Task: estimate the r²SCAN+D3(BJ) result for C16H4F10N4 in #2 (external pressure of 4 GPa).
Answer: lattice constant a 4.562 Å, lattice constant b 6.745 Å, lattice constant c 10.09 Å, density 2.377 g/cm³, mean distance to the nearest neighbour 1.277 Å and shortest distance from H to its first shell of neighbours 1.076 Å
Experimentally, C16H4F10N4 (P-1) has a = 4.881, b = 7.116, c = 10.683 Å (single crystal, 100 K, single-crystal X-ray diffraction, on the paper's own axes).

Q: What does LDA give for 1T-HfSe2 in #164 (+3% uniaxial deformation along [0001], cell otherwise fixed)?
A: The energy relative to the unstrained cell is 1.933 meV/atom and the uniaxial stress, positive in tension is 1.147 GPa.

Q: What does r²SCAN+rVV10 give for K2Sc2UTe6 in C2/m?
A: The mean electron effective mass is 6.90 electron masses.

Task: estimate the r2SCAN result for Li4RhSnO6 in C2.
Answer: sizes of spin moments (with spin-orbit coupling, Rh) 0.53 μB

Task: estimate the r2SCAN result for a film of FePd on a-ZrO2 (remark: a learned potential made the glass).
Answer: work function of the parted electrode 4.618 eV and unrelaxed work of separation 1.174 J/m²

Q: What does r2SCAN give for CaSn3(P2O7)2 in #14?
A: The electron density of states mass is 4.5 m_e, the effective density of conduction states at 300 K is 2.4e+20 per cm³, the distance to the next conduction band is 0.00 eV, the hole mass is 2.2 m_e, the hole density of states mass is 4.7 m_e and the effective density of valence states at 300 K is 2.5e+20 per cm³.

Q: What does PBEsol give for Ba3PtAu2Sb3 in R32?
A: The lowest optical phonon at the zone centre (negative if imaginary) is 42.55 cm⁻¹.

Q: What does HSE06 give for TaGeSe2 in #194?
A: The formation energy is -0.51 eV per atom.

Task: estimate the r2SCAN result for V5As4 in I4/m (remark: metallic, and in good metals electrons carry most of the heat).
Answer: bulk over shear modulus 1.38, longitudinal sound speed 5.22 km/s, transverse sound speed 3.17 km/s, mean sound speed 3.50 km/s, Debye temperature 418 K and minimum lattice thermal conductivity 1.0 W/(m K)

Task: estimate the r²SCAN+rVV10 with HSE06 band edges result for a Sn-for-In substitution (SnIn) in InAlAs2 in #160.
Answer: transition level above valence band (+1/0) 1.37 eV and transition level below conduction band (+1/0) 0.01 eV

Task: estimate the r²SCAN+rVV10 result for CoNiPd2 in #187.
Answer: density of states within about 0.2 eV of the Fermi level 0.974 states/eV per atom, spin polarisation near the Fermi level -72.49 % and largest spin moment on one atom 2.129 μB

Task: estimate the r2SCAN result for Ca2PtIn in #38.
Answer: interband ε2 (3 eV) 6.4 and interband ε2 (5 eV) 3.6

Task: estimate the r2SCAN result for W3Al8 in #12.
Answer: absorption of a small sphere in water (400 to 700 nm) 5.9 μm²/μm³ and absorption of a small sphere in water (700 to 1350 nm) 2.1 μm²/μm³

Q: What does r2SCAN give for Y3Rh7As4 in #12?
A: The mean interband ε2 from 800 to 2500 nm is 31.

Q: What does r2SCAN give for CaY2Mg5 in #139?
A: The density is 2.61 g/cm³.

Q: What does r2SCAN give for Ce3Os in Pnma?
A: The magnetisation is 0.36 T and the spin polarisation at Fermi level is 49 %.

Q: What does HSE06 give for Cs2KCuSiTe4 in #19 (non-spin-polarized)?
A: The formation energy is -0.78 eV per atom.

Q: What does r²SCAN+U give for SrMn2O6 in #162?
A: The plasma frequency is 1.04 eV, the rms Fermi velocity is 1.14 ×10⁵ m/s, the resistivity times mean free path is 54.2 ×10⁻¹⁶ Ω m², the lowest plasma frequency is 0.98 eV, the highest plasma frequency is 1.08 eV and the resistivity times mean free path along best axis is 51.4 ×10⁻¹⁶ Ω m².

Task: estimate the r2SCAN result for Ti2CuGa in #225.
Answer: shear modulus 53 GPa and Young's modulus 140 GPa

Task: estimate the r2SCAN result for CaIn2Te4 in I422.
Answer: r2SCAN gap without the coupling 1.02 eV

Q: What does HSE06 give for F on Se's site in Cd4TeSe3 in P-43m (remark: further charges may be stable)?
A: The transition level above valence band (+1/0) is 1.41 eV and the transition level below conduction band (+1/0) is 0.01 eV.

Q: What does r²SCAN with HSE06 band edges give for a N-for-O substitution (NO) in SrSnO3 in #63 (at (0, 0.37, 0.55), Wyckoff 8f) (remark: further charges may be stable)?
A: The transition level above valence band (0/-1) is 2.78 eV and the transition level below conduction band (0/-1) is 1.34 eV.

Task: estimate the r²SCAN+rVV10 result for P-3m1 NiTe2(0001) on P4/mmm TiAl(101).
Answer: work of separation 1.74 J/m², shortest distance across 2.66 Å and contact potential 0.27 eV

Q: What does HSE06 give for Ti2Sn in #139?
A: The theoretical band gap is 0.00 eV.

Task: estimate the r2SCAN result for CuSbF6 in #225.
Answer: states at Fermi level with spin-orbit coupling 0.20 per eV per atom

Q: What does r2SCAN give for HfNbFeSi2 in #12?
A: The field gradient Vzz (Hf) is -8.73 ×10²¹ V/m², the field gradient's asymmetry (Hf) is 0.78, the quadrupole coupling size (Hf) is 711 MHz, the highest NQR line (Hf) is 143 MHz, the field gradient Vzz (Nb) is 6.03 ×10²¹ V/m² and the field gradient's asymmetry (Nb) is 0.84.

Task: estimate the r²SCAN+U result for Rb4CeAc3O8 in #166.
Answer: mean electron effective mass 0.49 electron masses

Q: What does r2SCAN give for WMoRh4 in #12?
A: The width of hyperbolic range is 0.00 eV and the mean interband ε2 from 800 to 2500 nm is 53.

Task: estimate the r2SCAN result for Y4NiAl3 in #123.
Answer: mean Bader basin volume (Y) 17.1 Å³, mean Bader basin volume (Ni) 24.4 Å³ and mean Bader basin volume (Al) 28.6 Å³

Task: estimate the r2SCAN result for GdMnNi4 in F-43m.
Answer: bulk modulus 145 GPa

Q: What does r2SCAN give for Li2Cd2TeO6 in C2/m?
A: The mean electron effective mass is 0.39 electron masses.

Task: estimate the r2SCAN result for Nb3Ge5 in #71 (non-spin-polarized).
Answer: density 7.97 g/cm³, cohesive energy 5.13 eV/atom and states at Fermi level 0.332 per eV per atom